Ionization potential
- europium: 547 kJ/mol
- promethium: 539 kJ/mol